Simulation summary

Q: What does r2SCAN+U give for FeCrO3 (iron chromium oxide) [R3c]?
A: The average linear thermal expansivity at T = 300 K from a full QHA calculation with r2SCAN+U is 5.7 10⁻⁶/K and the r²SCAN+U fraction of the positive part of CTE(300 K) compensated by modes with γi < 0 is 0.00 %.

Task: estimate the LDA result for C14H12N2O4 [P-1] (at 1.5 GPa) (remark: doubtful: it relaxed to a cell whose proportions differ from the given one's by over 8%).
Answer: V/N 7.8 Å3/atom
Experimentally, C14H12N2O4 (P-1) at ambient pressure has a volume of 9.58 Å³/atom (150 K, diffraction).

Q: What does r2SCAN+U give for FeRhO4 (iron rhodium oxide) [P2_1/c]?
A: The Bader volume averaged over Fe sites is 7.2 Å^3, the Bader volume averaged over Rh sites is 10.3 Å^3 and the Bader volume averaged over O sites is 11.0 Å^3.

Task: estimate the r2SCAN+rVV10 result for Ba8NiAg2 intermetallic [C2/m].
Answer: partial DOS of Ba 5d states at EF per eV and Ba atom 0.71, partial DOS of Ni 3d states at EF per eV and Ni atom 0.15 and partial DOS of Ag 4d states at EF per eV and Ag atom 0.018

Task: estimate the r2SCAN with spin–orbit coupling result for electron transport in Zn4Te3Se [P-43m].
Answer: Seebeck coefficient at 900 K and a carrier concentration of 1e+18 cm⁻³ -477 μV K⁻¹, Seebeck coefficient at 900 K and a carrier concentration of 1e+19 cm⁻³ -284 μV K⁻¹ and Seebeck coefficient at 900 K and a carrier concentration of 1e+20 cm⁻³ -122 μV K⁻¹

Task: estimate the r2SCAN and r2SCAN+rVV10 result for MgZnSe2 (magnesium zinc selenide) [P3m1].
Answer: highest linear electro-optical (Pockels) coefficient 1.75 pm/V, largest EO figure of merit n³r 21.2 pm/V and maximum electro-optic figure of merit n³r/ε (ε along the field) 2.62 pm/V

Task: estimate the r²SCAN result for triclinic V2Sr2O7 (at 300 K).
Answer: intragranular κ_lat along the a axis (grain size 100 nm) 1.0 W/mK, intragranular κ_lat along the b axis (grain size 100 nm) 0.95 W/mK and intragranular κ_lat along the c axis (grain size 100 nm) 1.1 W/mK

Q: What does r²SCAN give for a (001)-oriented surface of Pt4AuSn intermetallic [P2_1/m] (13.8 Å film)?
A: The calculated bandgap energy is 0.00 eV.

Task: estimate the r²SCAN result for Zr4Nb2C3As3 [C2/c].
Answer: electronic DOS at the Fermi energy 0.30 per eV per atom

Q: What does r2SCAN+rVV10 give for In2SnTe (indium tin telluride) [I-42d]?
A: The energy above hull (E_hull) is 21 meV per atom, the cohesion energy is 3.02 eV per atom, the mass density is 5.51 g/cc and the formation energy per atom including spin-orbit coupling is -0.198 eV per atom.

Task: estimate the r2SCAN+rVV10 with HSE06 band edges result for Fm-3m ZrO2(110) on Imma BaPbO3(121).
Answer: VBO (ZrO2 − BaPbO3) -0.117 eV and CBO (ZrO2 − BaPbO3) 4.36 eV

Q: What does r2SCAN shifted to the HSE06 gap give for aramayoite (BiAg3Sb2S6)?
A: The zero-frequency electronic refractive index is 3.10, the high-frequency dielectric constant is 9.59, the RI at 589 nm is 3.66, the birefringence in the long-wavelength limit is 0.122, the optical anisotropy Δn (589 nm) is 0.185 and the absorption threshold for vertical transitions at α = 1 μm⁻¹ is 2.11 eV.

Task: estimate the GLLB-SC result for chalcopyrite CuGaTe2 [I-42d] (+3% uniaxial strain along [100], other dimensions held).
Answer: conduction-band effective mass 0.06 m_0

Task: estimate the r²SCAN result for a (101)-oriented surface of beta-TiLi2O3 [C2/c] (outermost layer TiLi2O3, subsurface TiLi2O3, from the bulk band edges).
Answer: conduction band minimum below the vacuum level 2.80 eV

Task: estimate the r²SCAN result for CaCu5Al7 intermetallic [Imm2].
Answer: E_form -0.31 eV per atom

Q: What does r2SCAN+U+rVV10 give for Rb3Mn2Br2Cl5 [I4/mmm] (at 300 K)?
A: The median mean free path Λ of thermal energy carriers is 5.3 nm, the v_median of heat-carrying phonons is 1.8 km s⁻¹ and the median phonon scattering time for heat-carrying modes is 3.4 ps.